Calculated properties

crystal; symmetry; method; result; experimental value
wurtzite GaP; No. 186; HSE06; calculated band gap 2.2 eV; GaP (wurtzite, P63mc): band gap 2.13 eV (nanostructure, 4 K)
Ca₂InIr (331) surface; No. 225; PBE; surface energy σ 0.5 J/m²; -
KMn2PS; Cmcm; r2SCAN+rVV10; "density 3.31 g/cc; cohesive energy per atom 3.86 eV/atom"; -
450 °C-grown SnS + 50% SnSe alloy (anion share 1, Na dopant at 10^18.9 atoms/cm³); -; VASP (PBEsol with hybrid band edges); "base-10 logarithm of the hole concentration per cm³ 19.12; log₁₀(compensating charge density/cm⁻³) 12.56; log₁₀(solubility/cm⁻³) 20.03; chemical potential excess over saturation -0.324 eV"; -